Simulation summary

Dy2MnIr3 (P63/mmc) by DFT (r2SCAN) → spin polarisation of the current, negative for the minority spin 0.00 %, lowest plasma frequency of any direction 1.60 eV, highest plasma frequency of any direction 1.73 eV, resistivity times mean free path 31.8 10⁻¹⁶ Ω m², resistivity times mean free path, along the best axis 30.2 10⁻¹⁶ Ω m², resistivity times mean free path, along the worst axis 35.6 10⁻¹⁶ Ω m²
Pd1 Pt3 Sb4 Sr2 (P-4m2) by DFT (r2SCAN) → mean Bader charge (Sr) 1.45 e, mean Bader charge (Pd) -0.53 e, mean Bader charge (Pt) -1.11 e, mean Bader charge (Sb) 0.24 e
Au1 Ir1 La2 Zn4 (Amm2) by DFT (r2SCAN) → states at the Fermi level 0.50 per eV per atom
CrB-type YGe by DFT (r2SCAN) → magnetic moment 0.00 μB/atom
non-crystalline 48.1La2O3-51.9SiO2 (mol%) by r²SCAN with HSE06's shift (remark: a learned potential made the glass) → calculated Tauc gap 5.814 eV, refractive index at 633 nm 1.884
Dy1 Ir1 Si3 (I4mm) by hybrid DFT (HSE06) → undoped Seebeck coefficient (a, 300 K) 2 μV/K, undoped Seebeck coefficient (a, 600 K) 3 μV/K, undoped Seebeck coefficient (a, 900 K) 2 μV/K, undoped Seebeck coefficient (c, 300 K) 3 μV/K, undoped Seebeck coefficient (c, 600 K) 6 μV/K, undoped Seebeck coefficient (c, 900 K) 10 μV/K
Al2 Ga5 Mg5 (C2/m) by DFT (r2SCAN) → absorption of a small sphere in water (400 to 700 nm) 6.8 μm²/μm³, absorption of a small sphere in water (700 to 1350 nm) 2.3 μm²/μm³
Ba1 Cu1 F7 Ru1 (Cc) by DFT (r2SCAN) → electrons per atom (filled shells, F 2p) 5.7, band centre from the valence band top (filled shells, F 2p) -5.21 eV
Sb4 Si1 Te7 (P-3m1) by r²SCAN+rVV10 → calculated band gap 0.24 eV
Ca2MnBiO6 (C2/m) by DFT (r2SCAN) (remark: not the ground state) → density of states within about 0.2 eV of the Fermi level 0.189 states/eV per atom, spin polarisation near the Fermi level 5.63 %, largest spin moment on one atom 2.737 μB
cubic Au(111)/cubic CsPbBr3(110) stack, fit 3 by r²SCAN+rVV10 → shortest distance across 2.65 Å, interface dipole 0.286 eV
argyrodite (Ag8GeS6) by DFT (r2SCAN) → volume 20.1 Å³/atom [measured: volume = 19.99 Å³/atom (diffraction)]